Crystal; Space group; Case; Method; Remark; Result; expt.
Rb₂PoSe₄; C2/m; -; r2SCAN+rVV10; -; "maximum phonon wavenumber 255 cm⁻¹; average phonon frequency 101 cm⁻¹; θD (from mean phonon frequency) 194 K; width of the widest forbidden frequency range between phonon bands 93 cm⁻¹; zero-point energy correction 18.8 meV atom⁻¹; specific heat at constant volume at 298 K 0.245 J/g·K"; -
Ga₂S₃ (gallium(III) sulfide); Imm2; -; r2SCAN+rVV10; -; volume per atom 21.4 Å³ per atom; Ga2S3 (Cc): volume = 21.34 Å³/atom (294 K, diffraction)
Al₄Au₂YSi; P4/nmm; -; r²SCAN; -; Fermi-level DOS including spin-orbit effects 0.17 per eV per atom; -
RuTeSe; P2₁3; -; r²SCAN; -; "shear elastic modulus 90.5 GPa; Young's modulus 221 GPa; Poisson's coefficient ν 0.22; density ρ 8.51 g cm⁻³; incompressibility K 131 GPa; A^U 0.24"; -
chalcopyrite-type CuPN₂; -; -; r²SCAN; -; "density ρ 5.33 g cm⁻³; signed distance to the hull of all other phases (positive above) 11 meV atom⁻¹; cohesive energy 4.48 eV per atom"; -
pyrite-type MgSe2; Pa-3; S on Se's site; r2SCAN with HSE06 band edges; -; full width at half maximum of the emission band at room temperature for hole capture at charge -1 0.56 eV; -
Ag₂Cu₇; P3̄1m; -; r2SCAN+SOC; doubtful; N(E) within ~0.2 eV of EF 0.252 states/eV per atom; -
Ti₂SbP; P6₃/mmc; -; r²SCAN; -; Fermi-level DOS including spin-orbit effects 0.34 per eV per atom; -
K3Pb(HF2)F6; C2/c; -; r²SCAN; -; volume per atom 16.7 Å³ per atom; -
α-Sr₂CuB₂O₆; -; 300 K; r²SCAN; -; "median MFP of heat-carrying phonons 28 nm; thermal-conductivity-weighted median phonon group velocity 2.6 km/s; median phonon lifetime (heat-carrying modes) 9.2 ps"; -
AgPd₂Se₄; Fd3̄m; -; optB86b-vdW; -; N(E) within ~0.4 eV of EF 0.511 states/eV per atom; -
BP; R-3m; -; HSE06; -; "calculated minimum direct band gap 3.32 eV; calculated Eg^SOC 1.48 eV"; BP (F-43m): smallest direct gap = 4.25 eV (film, photo- and electroreflectance), band gap = 2.1 eV (indirect)
RuWV₄; Cmmm; -; r²SCAN; without LO-TO splitting; maximum zone-center phonon frequency (no LO-TO splitting) 341 cm⁻¹; -
NiGeO₃; Pmma; (201)-oriented surface, terminated by O over O and O, from the bulk band edges; r2SCAN+U; -; valence band maximum below the vacuum level 6.97 eV; -
PdCo₄Ti₅; P4/mmm; neutral titanium vacancy (site 3 of 3), vs. pure elements, 40 atoms/cell; r²SCAN; doubtful: it includes the strain energy of another functional's geometry; formation energy 2.12 eV; -
rock-salt barium telluride; -; -; HSE06; -; formation energy -2.05 eV per atom; formation enthalpy = -266 kJ/mol (NaCl type (B1), 298 K)